[r2SCAN] PZO (PbZrO₃) [No. 8]: field gradient Vzz (Zr) = 3.76 ×10²¹ V/m², field gradient's asymmetry (Zr) = 0.41, quadrupole coupling size (Zr) = 16.0 MHz, highest NQR line (Zr) = 4.66 MHz
[HSE06] Sr₃Ca₅Mn₈O₂₃ [No. 6]: sizes of the largest moments within atomic spheres (Mn) = 2.94 μB
[r²SCAN+rVV10] CuUI6 [C2]: sizes of spin moments (with spin-orbit coupling, U) = 1.35 μB
[HSE06] NaLaSiO₄ [No. 62]: theoretical least direct gap = 6.06 eV
[HSE06] BeHgSn₂As₄ [No. 121], temperature: 300 (remark: k-mesh untested): lattice thermal conductivity in its best direction at 300 K by the Boltzmann equation in HSE06 = 8.05 W/(m K), mean lattice thermal conductivity with one isotope of each element at 300 K by the Boltzmann equation in HSE06 = 7.38 W/(m K), lattice thermal conductivity along a at 300 K by the Boltzmann equation in HSE06 = 8.05 W/(m K), lattice thermal conductivity along b at 300 K by the Boltzmann equation in HSE06 = 8.05 W/(m K), lattice thermal conductivity along c at 300 K by the Boltzmann equation in HSE06 = 5.42 W/(m K)
[r2SCAN] Mo₀.₈₈₁Cr₀.₁₁₉Si₂ [No. 180], chemically disordered alloy: mixing energy = 8.7 meV/atom, interaction parameter = 0.248 eV per shared site, density = 6.20 g/cm³, volume above Vegard's law = 0.3 %
[r²SCAN+U] MgMo₂O₅ [No. 63], at 600 K: frequency below which heat is carried in 100 nm grains (50%) = 91 cm-1, frequency below which heat is carried in 100 nm grains (90%) = 515 cm-1
[r2SCAN] RbPt₃AlO₈ [No. 8]: hole mass (at 19° from a) = 1.8 m_e, hole mass (along b) = 3.2 m_e, hole mass (at 19° from the normal to the ab plane) = 6.1 m_e
[r2SCAN] CsPbPO₄ [No. 62], at 300 K: cubic forces at classical thermal displacements percent of harmonic = 15
[r2SCAN] NbVAl [No. 74]: quadrupole coupling size (V) = 3.58 MHz, highest NQR line (V) = 0.751 MHz, field gradient Vzz (Al) = -2.54 ×10²¹ V/m², field gradient's asymmetry (Al) = 0.98, quadrupole coupling size (Al) = 9.00 MHz, highest NQR line (Al) = 2.39 MHz
[r²SCAN+rVV10] AgAlI4 [Pnma]: magnetic moment = 0.00 μB per atom
[r2SCAN] Ti3Rh2IrGa3 [P-62m]: nearest neighbours (Ti–Rh) = 2.57 Å, nearest neighbours (Ti–Ir) = 2.63 Å, nearest neighbours (Ir–Ga) = 2.69 Å
[r²SCAN+U] Ca₃Mn₂Si₄O₁₄ [No. 15]: electrons per atom (filled shells, Mn 3d) = 4.9, band centre from the valence band top (filled shells, Mn 3d) = -3.26 eV, electrons per atom (filled shells, Si 3p) = 0.9, band centre from the valence band top (filled shells, Si 3p) = -5.61 eV, electrons per atom (filled shells, O 2p) = 5.2, band centre from the valence band top (filled shells, O 2p) = -3.72 eV
[HSE06 with spin–orbit coupling] GaAs0.125P0.875/Al0.375Ga0.625As0.0625P0.9375 on GaP(001): electron barrier from the first layer into the second = -0.212 eV, hole barrier from the first layer into the second = 0.264 eV, theoretical first layer's gap = 2.095 eV, theoretical second layer's gap = 2.146 eV
[r²SCAN, from the optical spectrum] ordered ScSe₀.₇₅S₀.₂₅ [No. 65]: plasma energy of the free electrons = 3.63 eV
[r²SCAN+rVV10 shifted to the HSE06 gap] ordered NpBr₀.₅Cl₂.₅ [No. 6]: refractive index at long wavelengths = 1.94, electronic permittivity = 3.78, refractive index at 589 nm = 1.98, birefringence at long wavelengths = 0.053, birefringence at 589 nm = 0.059, Abbe number = 34
[M06-2X] Ba₃GeSe₅ [No. 140]: theoretical smallest direct gap = 4.196 eV
[r²SCAN+rVV10] La₅Ge₂Sb₂ [No. 64] (remark: metallic, and in good metals electrons carry most of the heat): bulk over shear modulus = 2.03, longitudinal sound speed = 3.33 km/s, transverse sound speed = 1.82 km/s, mean sound speed = 2.02 km/s, Debye temperature = 192 K, minimum lattice thermal conductivity = 0.39 W/(m K)
[r2SCAN] Cu₁₀Zn [No. 12]: volume = 11.6 Å³ per atom
[r2SCAN] amorphous Al₁₅.₂Y₁₃.₅Si₅.₁Ta₃.₇O₆₂.₅ (remark: a learned potential made the glass): formation energy = -3.33 eV/atom
[r2SCAN] TaNb₂Rh₅ [No. 55]: quadrupole coupling size (Nb) = 6.73 MHz, highest NQR line (Nb) = 1.08 MHz
[optPBE-vdW] ordered Cd₀.₂₅Zn₀.₇₅Se₀.₇₅Te₀.₂₅ [No. 156], +0.75% uniaxial strain along [11-20]: lowest optical phonon at the zone centre (negative if imaginary) = 26.17 cm⁻¹
[r²SCAN+rVV10] Pb(111) (Fm3̄m) on Ba₄Ta₂O₉(0001) (P6₃/m): shortest distance across = 2.36 Å, interface dipole = 2.74 eV
[r²SCAN shifted to the HSE06 gap] Cs3PtO4 [I4/mmm]: refractive index at long wavelengths = 2.11, electronic permittivity = 4.45, refractive index at 589 nm = 2.53, birefringence at long wavelengths = 0.512, birefringence at 589 nm = 0.745, onset of direct absorption at 1 per μm = 2.11 eV
[HISS] 1T-hafnium disulfide, Er_Hf center, 1 in 9 (remark: doubtful): theoretical widest gap near the Fermi level = 2.026 eV, net spin moment of the cell = 2.25 μB, largest spin moment on one atom = 2.996 μB; vs experiment: undoped HfS2 (1T layered, P-3m1): band gap 2.0 eV
[r²SCAN+U] HfVF6 [C2/m]: field gradient Vzz (Hf) = -0.22 ×10²¹ V/m², field gradient's asymmetry (Hf) = 0.57, quadrupole coupling size (Hf) = 17.8 MHz, highest NQR line (Hf) = 3.69 MHz, field gradient Vzz (V) = 0.015 ×10²¹ V/m², field gradient's asymmetry (V) = 0.24
[r2SCAN] Sr₂CaAg₂ [No. 127]: bulk modulus = 28 GPa
[r²SCAN+rVV10] alpha-phosphorus sesquisulfide: bulk modulus = 11 GPa; vs experiment: bulk modulus 5.9 GPa (α, 298 K, isothermal)
[r2SCAN] Cs₄NaHg₃F₁₂ [No. 229]: shear modulus = 17.6 GPa, Young's modulus = 46.7 GPa, Poisson ratio = 0.33, density = 6.12 g/cm³, hydrostatic bulk modulus = 45.6 GPa, universal anisotropy index = 0.01
[r2SCAN] half-Heusler HoAuSn: largest shear thickness coupling k2 = 1.5 %, largest clamped film e31f = 0.40 C/m², largest harvesting figure = 0.9 GPa
[r²SCAN+rVV10] Ta₂Si(101) (I4/mcm) on Pt₂Si₃(101̄0) (P6₃/mmc): work of separation = 3.56 J/m², shortest distance across = 2.38 Å, contact potential = -0.948 eV
[r²SCAN+rVV10] C₅H₄N₂O₅Pb [No. 14]: bulk modulus = 25 GPa